Computed values

| compound | symmetry | case | method | remark | highest zone-center phonon frequency [cm-1] | experiment |
|---|---|---|---|---|---|---|
| InAuI2 | C2/m, #12 | - | AM05 | without LO-TO splitting | 196 | - |
| MgNi2Al | P4/mmm, #123 | uniaxial [110] strain of +0.75% | DFT-r2SCAN | without LO-TO splitting | 333 | - |
| HfPdZn4 | P6/mmm, #191 | - | DFT-PBEsol | without LO-TO splitting | 234 | - |
| Hf2TiO6 | Pbcn, #60 | - | DFT-r2SCAN | without LO-TO splitting | 819 | - |
| stannite-type Cu2MnGeSe4 | - | - | DFT-PBEsol | without LO-TO splitting | 248 | - |
| indium(I) bromide | Cmcm, #63 | - | DFT-r2SCAN | without LO-TO splitting | 96 | - |
| LuBiAl2O6 | P4/mmm, #123 | - | SevenNet-l3i5 (machine-learned potential) | without LO-TO splitting | 763 | - |
| Zn2Si2As3P | C2, #5 | - | DFT-r2SCAN | without LO-TO splitting | 456 | - |
| Li3PSe4 | P-43m | - | B1WC | without LO-TO splitting | 477 | - |
| CaZnOS | P63mc | -1.5% uniaxial strain along [11-20] | r2SCAN+D3(BJ) | without LO-TO splitting | 632 | - |
| In3Al2P2Sb3 | R3m, #160 | ε_biax = +1.5% in the (0001) plane | DFT-PBEsol | without LO-TO splitting | 413 | - |
| CaAgAsO4 | I-4, #82 | - | DFT-r2SCAN | has imaginary modes; without LO-TO splitting | 816 | - |
| orthorhombic black phosphorus | - | - | DFT (LDA) | without LO-TO splitting | 464 | highest zone-centre phonon 467 cm⁻¹ (orthorhombic A17 black phosphorus, Raman) |
| Co3Ge2 | R-3m, #166 | - | MACE-MPA-0 (machine-learned potential) | without LO-TO splitting | 310 | - |
| BaHo2NiO5 | Immm, #71 | - | r2SCAN+U | without LO-TO splitting | 787 | - |
| L12 TiIr3 | Pm-3m, #221 | - | DFT-r2SCAN | without LO-TO splitting | 209 | - |